Formula  Space group  Case  Theory  Remark  Result  expt.
Sb5O7I  P21/c  -  PBE0  -  average volume per atom 20.6 Å3/atom  volume 19.20 Å³/atom (diffraction)
orthorhombic TcAl$_6$  No. 63  (110) facet, terminated by Al over 2 Al  r²SCAN  -  average surface stress (f$_{xx}$ + f$_{yy}$)/2 (positive in tension) 1.4 N/m  -
hexagonal Zr$_4$AlC$_2$P  No. 187  -  r²SCAN  -  resistivity × MFP, worst axis 107 ×10⁻¹⁶ Ω m²  -
monoclinic WMoSiGe$_3$  No. 8  -  r²SCAN  -  cell parameter a 8.737 Å; b 3.291 Å; unit cell dimension c 6.591 Å; D$_{calc}$ 9.949 g/cm³; nearest-neighbor distance averaged over all atoms 2.634 Å; conventional unit cell angle β 112.2 degrees  -
orthorhombic Cs$_2$BiBr$_5$  No. 62  -  r2SCAN+rVV10  -  density of states effective mass for electrons 5.3 m_e; effective conduction band density of states (300 K) 3e+20 cm⁻³; CB1–CB2 separation 0.00 eV; hole effective mass m$_p$* 5.7 m_e; m*$_{DOS}$,h 9.9 m_e; 300 K effective density of valence-band states N$_V$ 7.8e+20 cm⁻³  -
orthorhombic Y$_2$MgRh$_2$  No. 71  -  r²SCAN  -  resistivity × MFP, worst axis 19.5 ×10⁻¹⁶ Ω m²  -
Mg3ZrIn4  I4/mmm  -  r²SCAN  -  abs(C$_Q$) for In 173 MHz; highest-frequency In NQR line 26.8 MHz  -
tetragonal Ca$_2$CuAu$_7$  No. 115  -  r²SCAN  -  electron occupation of the 3d subshell per copper atom 9.8; occupied Cu 3d band center relative to the Fermi level -2.38 eV; electron occupation of the 5d subshell per gold atom 9.8; occupied Au 5d band center relative to the Fermi level -4.61 eV  -
Zr5Pt  Cmmm  -  r²SCAN  -  C$_{abs}$/V of a small sphere in water (400–700 nm) 15 μm²/μm³; C$_{abs}$/V of a small sphere in water (700–1350 nm) 3.7 μm²/μm³  -
orthorhombic La$_2$AlWN$_5$  No. 46  -  r2SCAN+rVV10  -  D$_{calc}$ 7.65 g/cm³; decomposition energy (negative if stable) 95 meV per atom; cohesive energy of the solid 6.36 eV/atom  -
Sr2Pt6SiP  R-3m  -  r²SCAN  -  Fermi-level density of states g(E$_F$) in the presence of SOC 0.37 per eV per atom  -
orthorhombic Zr$_3$Ni$_4$Ge$_4$  No. 71  -  r2SCAN + spin-orbit coupling  The undoped crystal's own electrons and holes change the coefficient by 10 μV/K or more up to 10²⁰ per cm³ at 300 K, up to 10²¹ at 600 K and up to 10²¹ at 900 K, and the second set's often at heavier doping and lower temperature too. Those values hang on the overlap, and on giving electrons and holes the same relaxation time. HSE06 gives these bands no gap  equilibrium electron-hole pair density of the undoped crystal at room temperature 6e+20 cm⁻³; equilibrium electron-hole pair density of the undoped crystal at 600 K 8.5e+20 cm⁻³; equilibrium electron-hole pair density of the undoped crystal at 900 K 1.2e+21 cm⁻³  -
orthorhombic LiCoFeO$_4$  No. 74  -  r2SCAN+U  -  electron occupation of the 3d subshell per cobalt atom 7.2; occupied Co 3d band center relative to the valence band maximum -2.05 eV; electron occupation of the 3d subshell per iron atom 5.8; occupied Fe 3d band center relative to the valence band maximum -4.04 eV; electron occupation of the 2p subshell per oxygen atom 5.0; occupied O 2p band center relative to the valence band maximum -3.37 eV  -
BaHfSi2O7  C2, #5  -  r²SCAN  -  C$_{44}$ 95.9 GPa; C$_{55}$ 88.3 GPa; C$_{66}$ 48.6 GPa; C$_{15}$ -11.2 GPa; C$_{25}$ 45.5 GPa; C$_{35}$ 14.5 GPa  -
Sc2FeRuIn2  Amm2  +1.2% uniaxial strain along [100]  HSE06  -  lowest optical phonon frequency at Γ (imaginary shown as negative) 114.3 cm-1  -
tetragonal Sc$_{12}$HfAl$_3$  No. 123  -  r²SCAN  -  saturation magnetization 0.095 T; degree of spin polarisation at the Fermi energy -14 %  -
rhombohedral HgIn$_4$As$_4$Se  No. 160  -  r2SCAN + spin-orbit coupling  The undoped crystal's own electrons and holes change the coefficient by 10 μV/K or more up to 10¹⁹ per cm³ at 300 K, up to 10¹⁹ at 600 K and up to 10²⁰ at 900 K, and the second set's often at heavier doping and lower temperature too. Those values, of which some even have their sign reversed, hang on the gap, and on giving electrons and holes the same relaxation time. r2SCAN can close a real gap  undoped Seebeck coefficient α at 600 K (scattering rate ∝ DOS) -44 μV/K; undoped Seebeck coefficient α at 900 K (scattering rate ∝ DOS) -36 μV/K  -
P-31m Ta2N(0001) on R-3m TlBiTe2(0001)  -  -  r2SCAN+rVV10  this method failed a lab check: work of separation  separation work 2.19 J/m2  -
orthorhombic barium peroxide  No. 62  -  r²SCAN  -  calculated E$_{gap}$ 4.02 eV  -
triclinic BaSbF$_7$  No. 2  -  r²SCAN  -  ε$_{inf}$ 2.24; ionic permittivity 5.46; index of refraction (n) 1.50; birefringence 0.025; R (below E$_g$) 0.040; electronic polarisability 9.33 Å³ per formula unit  -
tetragonal Pd$_6$InSb  No. 123  121Sb Mössbauer effect  r²SCAN  -  Sb IS vs. InSb 0.34 mm/s; Sb Mössbauer quadrupole coupling constant e²qQ 0.09 mm/s; main component V$_{zz}$ of the EFG tensor at Sb -0.20 ×10²¹ V/m²; η$_Q$(Sb) 0.00  -
tetragonal La$_3$RuN$_5$  No. 140  (100) facet  r2SCAN+rVV10  -  surface energy per unit area 1.27 J/m2  -
hexagonal LuAgSi  No. 189  n-type conduction  HSE06 + spin-orbit coupling  -  Seebeck coefficient α for a doping density of 1e+18/cm³ at room temperature -17 μV/K; Seebeck coefficient α for a doping density of 1e+19/cm³ at room temperature -17 μV/K; Seebeck coefficient α for a doping density of 1e+20/cm³ at room temperature -18 μV/K; Seebeck coefficient α for a doping density of 1e+21/cm³ at room temperature -8 μV/K  -
Pt (100)/Sm$_2$O$_2$S (0001) interface, fit 2  -  -  r2SCAN+rVV10  this method failed a lab check: work of separation  separation work 1.65 J/m2  -